{"compound": "YAlH6", "space_group": "R-3m, rhombohedral", "method": "r2SCAN shifted to the HSE06 gap", "RI (long-wavelength limit)": 2.35, "high-frequency relative permittivity": 5.53, "index of refraction n for 589 nm light": 2.48, "optical birefringence (λ → ∞)": 0.004, "double refraction for 589 nm light": 0.006, "reciprocal dispersive power": 14}
{"compound": "Cu2HgTiSe4", "space_group": "P-42m, tetragonal", "system": "temperature: 600, bands: hse06, carriers: holes, doping: 19", "method": "AMSET without the carriers' screening of phonons (r2SCAN's bands fitted to HSE06's, with spin-orbit coupling)", "AMSET-predicted Seebeck coefficient α at n_h = 10¹⁹ cm⁻³ and T = 600 K [μV/K]": 442, "(S²σ)_max for hole doping (AMSET, T = 600 K) [μW/(cm K²)]": 14.6, "AMSET best-axis power factor S²σ at optimal hole doping at 600 K [μW/(cm K²)]": 15.2, "p-type power factor anisotropy at 600 K (AMSET, best-axis peak over worst-axis value at the same doping)": 1.1, "dimensionless figure of merit at 600 K, optimized over hole concentration, for an assumed phonon thermal conductivity": 0.58}
{"compound": "MgPd2", "space_group": "Pnma, orthorhombic", "method": "DFT (r2SCAN)", "remark": "metallic, and in good metals electrons carry most of the heat", "electronic part of the thermal conductivity at 300 K derived from the electrical resistivity via the W–F law [W/m-K]": 150, "B/G": 2.94, "longitudinal wave velocity [km/s]": 4.65, "v_t [km/s]": 2.25, "average elastic wave velocity v_m [km/s]": 2.53, "Debye temperature [K]": 303, "minimum lattice thermal conductivity κ_min [W/m-K]": 0.83}
{"compound": "NiZnSb2", "space_group": "P-3m1", "method": "DFT (r2SCAN)", "ρλ figure of merit along the worst transport axis [×10⁻¹⁶ Ω m²]": 16.2}
{"compound": "K3Ni2AsO6", "space_group": "C2/m, monoclinic", "method": "r2SCAN+U", "E_hull [meV per atom]": 194, "calculated density [g cm⁻³]": 4.67}
{"compound": "CsAgV2Cl8", "space_group": "P-3, trigonal", "method": "r2SCAN+U+rVV10", "m_e* (DOS) [m_e]": 13, "effective density of states at the conduction band edge at 300 K [cm⁻³]": 1.1e+21, "CB1–CB2 separation within the CBM spin channel [eV]": 0.01, "exchange splitting between the conduction band minima of the two spin channels [eV]": 0.83, "effective hole mass [m_e]": 6.6, "hole DOS effective mass [m_e]": 10}
{"compound": "DyBi2O4I", "space_group": "P4/mmm, tetragonal", "system": "Zr replacing Dy, in the growth that favours it most", "method": "r2SCAN with HSE06 band edges", "charge-state +1 formation energy (E_F at the VB maximum) [eV]": -1.19, "charge-state 0 formation energy (E_F at the VB maximum) [eV]": 0.98}
{"compound": "FeIr3", "space_group": "P4/mmm, tetragonal", "system": "Lu replacing Ir (site 1 of 2), 1 in 24", "method": "DFT (PBEsol)", "density of states within about 0.4 eV of the Fermi energy [states/eV per atom]": 1.064, "total magnetic moment per cell [μB]": 0.001, "highest spin magnetic moment among all atomic sites [μB]": 2.362}
{"compound": "Ba2Sr4Y3W6N18", "space_group": "I4/mmm, tetragonal", "method": "DFT (r2SCAN)", "E_surf for the lowest-energy termination of the most easily formed face [J m-2]": 0.31}
{"compound": "HgBiAs", "space_group": "R3m", "method": "r2SCAN+rVV10", "V/N [Å3/atom]": 29.4}
{"compound": "olivine Mg2SiO4", "method": "DFT (r2SCAN)", "bulk modulus [GPa]": 132, "experimental value": "bulk modulus 127.5 GPa (forsterite, ultrasonic)"}
{"compound": "C15 TaV2", "method": "DFT (r2SCAN)", "modulus of rigidity [GPa]": 32.0, "Young's modulus E [GPa]": 91.4, "lateral contraction ratio ν": 0.43, "calculated density [g cm⁻³]": 10.5, "hydrostatic bulk modulus [GPa]": 208, "A^U": 0.38, "experimental value": "shear modulus 47.8 GPa (10 K, resonant ultrasound spectroscopy), Poisson's ratio 0.375 (300 K, resonant ultrasound spectroscopy), bulk modulus 194 GPa (C15, 298 K); TaV2 (alloy, Im-3m): Young's modulus 143.8 GPa (295 K, resonant ultrasound spectroscopy)"}
{"compound": "Mg2TiTa2N6", "space_group": "C2/m, monoclinic", "system": "conduction-band electrons", "method": "HSE06 + SOC", "Seebeck coefficient at 600 K and a carrier concentration of 1e+18 cm⁻³ [μV/K]": -578, "Seebeck coefficient at 600 K and a carrier concentration of 1e+19 cm⁻³ [μV/K]": -383, "Seebeck coefficient at 600 K and a carrier concentration of 1e+20 cm⁻³ [μV/K]": -212, "Seebeck coefficient at 600 K and a carrier concentration of 1e+21 cm⁻³ [μV/K]": -86}
{"compound": "NaAlO2", "space_group": "P41212", "method": "DFT (r2SCAN)", "modulus of rigidity [GPa]": 42.9, "Young's modulus E [GPa]": 110, "lateral contraction ratio ν": 0.29, "calculated density [g cm⁻³]": 2.74, "hydrostatic bulk modulus [GPa]": 80.4, "A^U": 1.2, "experimental value": "NaAlO2 (Pna21): density 2.69 g/cm³"}
{"compound": "GaVO3", "space_group": "R3c, rhombohedral", "method": "r2SCAN+U", "calculated density [g cm⁻³]": 5.61, "energy above the convex hull of competing phases [meV per atom]": 48}
{"compound": "K3CaNi2F9", "space_group": "P-3m1", "method": "r2SCAN+U shifted to the HSE06 gap", "RI (long-wavelength limit)": 1.47, "high-frequency relative permittivity": 2.17, "index of refraction n for 589 nm light": 1.48, "optical birefringence (λ → ∞)": 0.001, "double refraction for 589 nm light": 0.001, "reciprocal dispersive power": 82}
{"compound": "Li2TlHgF8", "space_group": "I-4m2, tetragonal", "method": "DFT (r2SCAN)", "E_hull [meV per atom]": 46, "atomization energy per atom [eV atom⁻¹]": 3.19, "calculated density [g cm⁻³]": 5.96, "SOC-corrected formation energy [eV atom⁻¹]": -2.118}
{"compound": "CsMg4SbAs2", "space_group": "P4/mmm, tetragonal", "method": "r2SCAN+rVV10", "V_zz at the Cs nucleus [×10²¹ V/m²]": 0.12, "Cs quadrupolar asymmetry parameter η_Q": 0.00, "Cs NQCC (absolute value) [MHz]": 0.0099, "frequency of the uppermost Cs NQR line [MHz]": 0.0021, "V_zz at the Mg nucleus [×10²¹ V/m²]": -2.01, "Mg quadrupolar asymmetry parameter η_Q": 0.25}
{"compound": "Y3Sc2S7", "space_group": "C2/m, monoclinic", "method": "DFT (r2SCAN)", "real part ε_1 of the complex permittivity for 633 nm light": 5.1, "imaginary part of the dielectric function at 633 nm": 0.62}
{"compound": "Ca3MgSn2", "space_group": "Ibam, orthorhombic", "system": "at 600 K", "method": "DFT (r2SCAN)", "lattice thermal conductivity κ_L [W/m-K]": 1.1, "k_L (no isotope scattering) [W/m-K]": 1.1, "phonon thermal conductivity for a grain size of 100 nm [W/m-K]": 0.88, "phonon thermal diffusivity [mm²/s]": 0.80, "constant-volume volumetric heat capacity ρc_v [MJ/(m³ K)]": 1.34, "heat-capacity-weighted anharmonic linewidth-to-frequency ratio in percent": 4.8}
{"compound": "Y2Al3Si2(11-2) surface", "space_group": "C2/m, monoclinic", "system": "Si termination above Y2Al3", "method": "DFT (r2SCAN)", "outward displacement of the outermost Si atoms relative to the slab centre [Å]": 0.05}
{"compound": "Ba2ErPuO6", "space_group": "C2/m, monoclinic", "method": "DFT (r2SCAN)", "m_h at 19° to [001] [m_e]": 5.3, "hole effective mass m_h* at 19° from the (100) normal [m_e]": 8.9, "m*_h,b [m_e]": 16}
{"compound": "Li2LaAcF8", "space_group": "I-4, tetragonal", "method": "DFT (r2SCAN)", "La 5d electron count per atom (filled states)": 0.9, "occupied La 5d band centre relative to the VBM [eV]": -1.72, "La 4f electron count per atom (filled states)": 0.2, "occupied La 4f band centre relative to the VBM [eV]": -0.99, "Ac 6d electron count per atom (filled states)": 0.8, "occupied Ac 6d band centre relative to the VBM [eV]": -1.68}
{"compound": "P6422 TaSi2(0001) on Fm-3m ZrO2(111)", "method": "r2SCAN+rVV10", "minimum interfacial distance [Å]": 1.74, "dipole-induced potential shift at the interface [eV]": 0.105}
{"compound": "In6Ga2Bi", "space_group": "C2/m", "system": "(010) surface, 9.4 Å film", "method": "hybrid DFT (HSE06)", "remark": "doubtful", "density of states within about 0.2 eV of the Fermi energy [states/eV per atom]": 0.388}
{"compound": "a-(SiO2)0.59(Al2O3)0.156(CaO)0.254", "method": "r2SCAN+rVV10", "remark": "a learned potential made the glass", "mass density (ρ) [g cm⁻³]": 2.73}
{"compound": "TiCuZn", "space_group": "P-6m2, hexagonal", "method": "DFT (r2SCAN)", "Ti-3d N(E_F) per eV per Ti atom": 1.13, "Cu-3d N(E_F) per eV per Cu atom": 0.12, "Zn-3d N(E_F) per eV per Zn atom": 0.016}
{"compound": "GdMoN3", "space_group": "C2/c, monoclinic", "system": "at 600 K", "method": "DFT (r2SCAN)", "lattice thermal conductivity κ_L [W/m-K]": 2.6, "k_L (no isotope scattering) [W/m-K]": 2.6, "phonon thermal conductivity for a grain size of 100 nm [W/m-K]": 2.1, "phonon thermal diffusivity [mm²/s]": 1.0, "constant-volume volumetric heat capacity ρc_v [MJ/(m³ K)]": 2.51, "heat-capacity-weighted anharmonic linewidth-to-frequency ratio in percent": 4.1}
{"compound": "Mg2AgBi", "space_group": "P4/mmm, tetragonal", "method": "DFT (r2SCAN)", "DOS(E_F) [per eV per atom]": 0.36}
{"compound": "orthorhombic CaCl2", "space_group": "Pnnm, orthorhombic", "system": "conduction-band electrons", "method": "HSE06 + SOC", "Seebeck coefficient at 900 K and a carrier concentration of 1e+18 cm⁻³ [μV/K]": -680, "Seebeck coefficient at 900 K and a carrier concentration of 1e+19 cm⁻³ [μV/K]": -483, "Seebeck coefficient at 900 K and a carrier concentration of 1e+20 cm⁻³ [μV/K]": -293, "Seebeck coefficient at 900 K and a carrier concentration of 1e+21 cm⁻³ [μV/K]": -147}
{"compound": "Cs4PbO3", "space_group": "P21", "method": "r2SCAN+rVV10", "E_hull [meV per atom]": 26, "atomization energy per atom [eV atom⁻¹]": 3.20, "calculated density [g cm⁻³]": 5.73, "SOC-corrected formation energy [eV atom⁻¹]": -1.341}
{"compound": "MgAgAu4", "space_group": "C2/m, monoclinic", "method": "DFT (r2SCAN)", "avg. Bader charge (Mg) [e]": 1.64, "avg. Bader charge (Ag) [e]": 0.11, "avg. Bader charge (Au) [e]": -0.44}